Simulation summary

| crystal | space group | system | theory | remark | result | observed |
|---|---|---|---|---|---|---|
| ScCr2AlO6 | R3 | +1.6% uniaxial strain along [0001], other dimensions held | PBEsol | - | maximum atom-resolved spin moment 2.811 Bohr magnetons; E_MCA (positive: easy axis, negative: easy plane) -0.003 meV/atom; MCA energy density (+ easy axis, − easy plane) -0.042 MJ/m³; orbital moment of the most magnetic element -0.029 Bohr magnetons; ΔE vs. the undeformed cell 2.229 meV/atom; longitudinal stress in uniaxial tension (+) or compression (−) 5.071 GPa | - |
| post-perovskite MgGeO3 | Cmcm | Mo substituting for Ge, 1 in 6 | LDA+U | doubtful: differences from other cells or methods may come from unequal k-meshes, smearings or other settings | maximum atom-resolved spin moment 1.730 Bohr magnetons | - |
| tetragonal CoAu6Al | P4/mmm, tetragonal | - | r2SCAN | not the ground state | maximum atom-resolved spin moment 2.032 Bohr magnetons | - |
| MnGa2Se4 | I-4 | -3.6% biaxial strain in the (001) plane | LDA | - | maximum atom-resolved spin moment 3.924 Bohr magnetons; ΔE vs. the undeformed cell 10.91 meV/atom; average in-plane stress (tensile positive) -2.194 GPa | unstrained MnGa2Se4 (I-4): ordered moment 4.8 μB (for Mn, neutron powder diffraction at 4.2 and 3 K) |
| Pb2CoTeO6 | R-3 | - | PBEsol+SOC | doubtful: the run may have ended in a false, metastable or unconverged electronic or spin state | maximum atom-resolved spin moment 2.543 Bohr magnetons; max. abs. orbital moment on a single atom 0.366 Bohr magnetons | Pb2CoTeO6 (P21/c): ordered moment 2.43 μB (for Co, at 5 K, by neutron diffraction, on a powder) |
| UWB4 | Cmmm | - | PBEsol | doubtful | maximum atom-resolved spin moment 0.510 Bohr magnetons | - |
| monoclinic InCoGaF6 | C2, monoclinic | - | HISS | - | maximum atom-resolved spin moment 2.751 Bohr magnetons | - |
| triclinic CuSnF6 | P-1, triclinic | -4.5% uniaxial strain parallel to [010] | r2SCAN | - | maximum atom-resolved spin moment 0.816 Bohr magnetons; ΔE vs. the undeformed cell 2.575 meV/atom; longitudinal stress in uniaxial tension (+) or compression (−) -1.477 GPa | - |
| monoclinic NiBiF5 | C2/c, monoclinic | ++−− spin pattern | PBEsol | - | maximum atom-resolved spin moment 1.648 Bohr magnetons; energy measured from the state obtained with initially parallel spins -21.65 meV per Ni atom | - |
| orthorhombic ZnGeN2 | Pna21 | W substituting for Ge, 1 in 8 | r2SCAN | doubtful | maximum atom-resolved spin moment 0.893 Bohr magnetons | - |
| V6PdSb | Pm-3 | - | PBEsol | - | maximum atom-resolved spin moment 0.112 Bohr magnetons; Poisson's ratio ν_H in the Hill approximation 0.377; aggregate compressional wave velocity V_P 5.790 km/s; S-wave velocity of the polycrystalline material 2.571 km/s; Debye temperature derived from elastic moduli 358.4 K | - |
| CrAsS4 | - | 2D sheet | PBEsol | - | maximum atom-resolved spin moment 1.957 Bohr magnetons | - |
| MoO2 | Fm-3m | (311) surface, 8.9 Å film | TASK | - | maximum atom-resolved spin moment 1.988 Bohr magnetons | - |
| MnGaP2O8 | C2 | on the lattice of AlGaP2O8 | BEEF-vdW | - | maximum atom-resolved spin moment 3.649 Bohr magnetons | - |
| tetragonal Sr2YRuO6 | P4/mmm, tetragonal | - | PBEsol | - | maximum atom-resolved spin moment 1.611 Bohr magnetons | Sr2YRuO6 (P21/c): ordered moment 1.96 μB (powder, for Ru, neutron diffraction) |
| wolframite-type NiMoO4 | - | at 5 GPa | PBEsol+U | - | maximum atom-resolved spin moment 1.711 Bohr magnetons | NiMoO4 (C2/m) at ambient pressure: ordered moment 1.45 μB (for Ni, 1.5 K, neutron powder diffraction) |